Computed values

r2SCAN+U predicts that CrSnO(BO3) (Pnma, no. 62) (300 K) has a median free path of the heat carriers of 120 nm, a median group velocity v_g of the heat carriers of 3.2 km/s and a median lifetime of the phonons responsible for heat conduction of 35 ps.
DFT-r2SCAN predicts that CdSc2S4 (Fd-3m) has an avg. on-site spring constant k of Cd of 93 N/m, an avg. on-site spring constant k of Sc of 132 N/m and an avg. on-site spring constant k of S of 122 N/m.
DFT-r2SCAN predicts that ZnSeO4 (I-4, no. 82) has a V/N of 17 Å³/atom.
r2SCAN+rVV10 predicts that a rhombohedral LaAlO3(01-12)/BaTe(100) junction has a minimum distance across the interface d_min of 2.57 Å.
PET-OMAD-S (machine-learned potential) gives ordered Hf0.25Zr0.75P (Pm-3m, no. 221) a compression modulus of 143 GPa.
Experimentally, CaSnO3 (Pm-3m) has a volume of 10.97 Å³/atom (diffraction). DFT (LDA) gives CaSnO3 (Cmcm) a V/N of 12 Å³/atom.
r2SCAN+U predicts that SrGeMoO5 (C2/c, no. 15) has a magnitude of the Ge quadrupole coupling constant of 9.37 MHz, a highest nuclear quadrupole resonance frequency of germanium of 1.56 MHz, an EFG tensor eigenvalue V_zz for Mo of 12.5 ×10²¹ V/m², an asymmetry parameter η of the Mo EFG tensor of 0.75, a magnitude of the Mo quadrupole coupling constant of 6.65 MHz and a highest nuclear quadrupole resonance frequency of molybdenum of 1.83 MHz.
GW (G0W0 from r2SCAN) predicts that AuBS2 (C2/c, no. 15) has a computed direct band gap of 3.04 eV, a QP weight at the VBM of 0.78, a spectral weight of the quasiparticle peak at the CBM of 0.80, a computed SOC-corrected band gap of 2.57 eV and a computed direct band gap with SOC of 2.93 eV.
DFT-r2SCAN predicts that the (001) surface of V5B6 (Cmmm) (ending in V2B4 over V3B2) has a workfunction of 4.6 eV.
DFT-r2SCAN predicts that Pt6Si5 (P2_1/m, no. 11) (300 K) has an upper cut-off frequency enclosing 50% of the integrated spectral thermal conductivity κ(ω) of 37 1/cm and an upper cut-off frequency enclosing 90% of the integrated spectral thermal conductivity κ(ω) of 103 1/cm.
DFT-r2SCAN gives ScZr2Ir4Zn (R-3m, no. 166) an interband ε_2 at 3 eV of 14 and an interband ε_2 at 5 eV of 16.
DFT-r2SCAN gives Ca2PdCu3Sb4 (P-4m2, no. 115) a reflectance at a wavelength of 450 nm of 47 %, a reflectance at a wavelength of 550 nm of 42 %, a reflectance at a wavelength of 633 nm of 36 % and a reflectance at a wavelength of 650 nm of 37 %.
r2SCAN+rVV10 predicts that Tl5USe5 (C2/m, no. 12) has a selenium 4p occupation number per atom of 4.4 and an occupied Se 4p band center relative to the valence band maximum of -1.92 eV.
DFT-r2SCAN predicts that Y4AsS3 (Pm-3m, no. 221) has an elastic modulus c11 of 228 GPa, an elastic modulus c12 of 27.8 GPa and an elastic modulus c44 of 36.8 GPa.
DFT-r2SCAN gives pyrochlore Sn2Nb2O7 a formation energy of -2.2 eV atom⁻¹.
DFT-HSE06 predicts that a random alloy of Ni0.125Mg0.875O (Fm-3m, no. 225) has a computed bandgap energy of 5.5 eV.
DFT-r2SCAN gives Rb3Y2InO6 (C2/m, no. 12) a formation energy of -2.5 eV atom⁻¹.
r2SCAN+rVV10 predicts that a Rb2Se(110)/BeTe(110) junction has an interfacial work of separation of 0.560 J m-2, a minimum distance across the interface d_min of 2.17 Å and an interface dipole potential step ΔV of -2.77 eV.
DFT-HSE06 predicts that NiNpMoO6 (P-31c, no. 163) has a size of the largest magnetic moment inside any nickel atomic sphere of 1.67 μ_B, a size of the largest magnetic moment inside any neptunium atomic sphere of 1.37 μ_B, a size of the largest magnetic moment inside any molybdenum atomic sphere of 1.00 μ_B and a size of the largest magnetic moment inside any oxygen atomic sphere of 0.11 μ_B.
DFT-r2SCAN gives CaAl2P2 (R-3m) (on the lattice of CaAl2As2) an average nearest-neighbor distance of 2.602 Å and an average of the 3 shortest interatomic distances from the P site of 2.500 Å.
r2SCAN+rVV10 with HSE06 band edges predicts that a film of CaSb2O6(10-12) on InGaN2(010) [wurtzite (10-10)] has a valence band offset ΔE_v (positive if lower in InGaN2) of -2.56 eV and a conduction band offset ΔE_c (positive if lower in InGaN2) of 0.652 eV.
r2SCAN+D3(BJ) gives C13H10N4Se5 (C2, no. 5) a formation energy of 0.1 eV atom⁻¹.
r2SCAN+rVV10 predicts that Ni4Pd5 (Immm) has a maximum atomic magnetic moment μ_max of 1.04 μ_B, a μ_0M_s of 0.52 T, an absolute spin polarisation at the Fermi level of 72 % and an energetic preference for ferromagnetism over the lowest-lying alternative ordering of 23 meV per magnetic atom.
DFT-HSE06 gives Mg2Al3CrS8 (R-3m, no. 166) a computed direct band gap of 3.24 eV.